First-principles data

When amorphous Ta16.8Hf13.7O69.5 is calculated with r2SCAN+rVV10 (remark: a learned potential made the glass), the clamped-ion relative permittivity is 4.25 and the zero-frequency dielectric constant is 19.3. When Ag2SrGeSe2S2 (space group C2) is calculated with r2SCAN meta-GGA, the electron density-of-states effective mass is 0.27 m_e, the NC (300 K) is 3.5e+18 per cm³, the energy offset of the second conduction band from the first is 1.49 eV, the valence-band hole effective mass is 0.41 m_e, the hole DOS mass mdh is 0.43 m_e and the valence band effective density of states Nv at 300 K is 7.2e+18 per cm³. We ran r2SCAN meta-GGA on Zn3Ir2Ca (space group P6/mmm) and found that its ε″ (interband, 0.5 eV) is 27, its ε″ (interband, 0.75 eV) is 27, its ε″ (interband, 1 eV) is 30, its ε″ (interband, 1.25 eV) is 27, its ε″ (interband, 1.5 eV) is 25 and its ε″ (interband, 2 eV) is 13. We ran r2SCAN meta-GGA on In9Co2K (space group P6/mmm) and found that its Drude plasma frequency is 2.50 eV, its Fermi velocity vF (rms) is 4.76 ×10⁵ m/s, its ρλ is 45.0 ×10⁻¹⁶ Ω m², its minimum plasma frequency is 2.43 eV, its Drude plasma energy (maximum over directions) is 2.64 eV and its best-axis ρλ is 36.3 ×10⁻¹⁶ Ω m². We ran r2SCAN meta-GGA on Ni5Ca (space group P6/mmm) and found that its mean Bader charge on calcium atoms is 1.36 e and its mean Bader charge on nickel atoms is -0.27 e. We ran r2SCAN+rVV10 on Pbca ZnSb(100) on F-43m BN(100) and found that its work of interfacial separation is 1.27 J/m², its minimum interfacial distance is 2.00 Å and its interface dipole is 0.515 eV. We ran r2SCAN meta-GGA on AuAg2Mg (space group I-4m2) and found that its mean Bader charge on magnesium atoms is 1.60 e, its mean Bader charge on silver atoms is -0.30 e and its mean Bader charge on gold atoms is -1.00 e. We ran r2SCAN meta-GGA on NiSi (space group Pmmn) and found that its pressure derivative of the highest mode frequency is 3.1 cm-1/GPa, its γi of the highest-frequency mode is 1.31, its minimum mode Grüneisen parameter γ_min (ω ≥ 50 cm-1) is 1.03 and its incompressibility is 173 GPa. In the lab, NiSi (Pmmn) shows a bulk modulus of 162 GPa (powder, 300 K, diamond anvil cell XRD to 44 GPa). We ran HSE06+D3(BJ) on HfTiV2Se8 (space group C2/m) and found that its calculated bandgap is 0.00 eV. When GaAlBaTe4 (space group P-42m) is calculated with PET-OMAD-S (machine-learned potential), the S-wave velocity of the polycrystalline material is 1.629 km/s and the θD from the mean sound velocity is 166.7 K. When Zr3IrCu2Zn3 (space group P-62m) is calculated with MACE-MPA-0 (machine-learned potential), the frequency of the lowest Γ-point optical mode (negative values denote imaginary frequencies) is 71.79 1/cm. When Cs3KTe2O6 (space group P-3m1) is calculated with r2SCAN+rVV10, the average atomic basin volume of cesium from Bader analysis is 35.6 Å3, the average atomic basin volume of potassium from Bader analysis is 18.7 Å3, the average atomic basin volume of tellurium from Bader analysis is 26.4 Å3 and the average atomic basin volume of oxygen from Bader analysis is 18.3 Å3. We ran HSE06 hybrid DFT on interstitial S in MgCd3S4 (space group P-43m) and found that its E(+2/+1) - E_VBM is 0.54 eV, its E_CBM - E(+2/+1) is 2.15 eV, its E(+1/0) - E_VBM is 0.61 eV and its E_CBM - E(+1/0) is 2.08 eV. When AuRbBr2Cl (space group C2/m) is calculated with r2SCAN+rVV10, the calculated Eg^dir (with SOC) is 0.39 eV. We ran r2SCAN+U on CeRb3F6 (space group Fm-3m) and found that its occupation n_4p per Rb atom is 6.0, its band center ε_4p − E_VBM of occupied Rb states is -12.46 eV, its occupation n_5d per Ce atom is 1.0, its band center ε_5d − E_VBM of occupied Ce states is -6.14 eV, its occupation n_4f per Ce atom is 1.2 and its band center ε_4f − E_VBM of occupied Ce states is -0.57 eV. We ran r2SCAN meta-GGA on ScBiSr2O6 (space group P21/c) and found that its D_calc is 6.31 g/cm^3, its decomposition energy (negative if stable) is -57 meV atom⁻¹ and its atomisation energy per atom is 5.37 eV atom⁻¹. We ran r2SCAN with HSE06 band edges on V_Mg in ZrMgN2 (space group R-3m) (remark: further charges may be stable) and found that its ZPL position for electron capture by a center of charge +4 is 1.06 eV and its lattice relaxation energy for electron capture by the +4 charge state is 0.86 eV. When amorphous Zr0.8La0.2O1.9 on 4H-SiC is calculated with dielectric-dependent PBE0 (remark: a learned potential made the glass), the calculated gate dielectric bandgap is 5.707 eV. When CuSbO3F (space group P-1) (calculated at 600 K) is calculated with r2SCAN meta-GGA, the median mean free path of heat-carrying phonons is 19 nm, the median group velocity vg of the heat carriers is 3.0 km/s and the median lifetime of heat-carrying phonons is 5.1 ps. When Ni_Ta in Ta2CdBa3O9 (space group P-3m1) is calculated with r2SCAN with HSE06 band edges, the ZPL position for electron capture by a center of charge -1 is 2.59 eV, the lattice relaxation energy for electron capture by the -1 charge state is 0.92 eV, the mean energy of the phonons coupled to electron capture by a center of charge -1 is 70 meV, the lower limit of the Huang-Rhys parameter for electron capture at q = -1 is 13.2, the classical activation energy for non-radiative electron capture by a centre of charge -1 is 0.76 eV and the Eem (radiative e⁻ capture, initial charge -1) is 1.67 eV. When amorphous Hf25.7Si7.7O66.7 is calculated with r2SCAN with HSE06's shift (remark: a learned potential made the glass), the calculated Tauc bandgap Eg is 5.690 eV and the real part of the refractive index at 633 nm is 1.951. When Zn2Na2Si2O7 (space group Ama2) is calculated with G0W0@r2SCAN, the calculated G₀W₀ gap is 6.69 eV. When Ag2MgCa3 (space group P4/mmm) is calculated with GAM, the electronic DOS in a window of about ±0.2 eV centered on the Fermi energy is 0.789 states/eV per atom. When Fe5NbHf2B2 (space group P4/mbm) is calculated with r2SCAN meta-GGA, the ρλ figure of merit along the worst transport axis is 48.8 ×10⁻¹⁶ Ω m² and the spin polarisation of the current is 1 %. When SnO2 (space group Pbca) is calculated with HSE06 hybrid DFT, the formation energy from the elements is -1.63 eV atom⁻¹. In experiments on SnO2 (tetragonal, P42/mnm), the formation enthalpy is -577.6 kJ/mol (298.15 K). We ran r2SCAN meta-GGA on neutral H_i in Al2Ga6N5As3 (space group P1) (32 atoms per supercell) and found that its electronic DOS in a window of about ±0.4 eV centered on the Fermi energy is 0.100 states/eV per atom. We ran r2SCAN+rVV10 on In3Te (space group Pmmn) and found that its optical reflectivity R at 450 nm is 72 %, its optical reflectivity R at 550 nm is 70 %, its optical reflectivity R at 633 nm is 69 % and its optical reflectivity R at 650 nm is 69 %. We ran r2SCAN meta-GGA on In4Ag4Ca (space group I4/m) and found that its occupation n_4d per Ag atom is 9.8, its DOS-weighted average of E − EF over occupied Ag 4d states is -5.07 eV, its occupation n_5s per In atom is 1.4, its DOS-weighted average of E − EF over occupied In 5s states is -5.09 eV, its occupation n_5p per In atom is 2.2 and its DOS-weighted average of E − EF over occupied In 5p states is -2.98 eV. We ran r2SCAN+rVV10 on PdTe2(0001) (P-3m1)/ZnO2H2(001) (P212121) and found that its minimum interfacial distance is 2.30 Å and its interface dipole is -0.675 eV. We ran SevenNet-0 (machine-learned potential) on Al6Ni3CoW6 (space group P-6) (remark: doubtful: the cell and its end members may not have kept one structure) and found that its enthalpy of mixing ΔH_mix from the P-62m end members W3Co2Al3 and W3Ni2Al3 is 2.993 meV atom⁻¹. When BaFeNpO5 (space group C2/c) is calculated with HSE06 hybrid DFT, the highest Fe on-site moment magnitude within atom-centered spheres is 3.32 Bohr magnetons and the highest Np on-site moment magnitude within atom-centered spheres is 1.11 Bohr magnetons. We ran r2SCAN meta-GGA on TiZr3B8 (space group Pmmm) and found that its magnetic moment per atom is 0.00 Bohr magnetons per atom.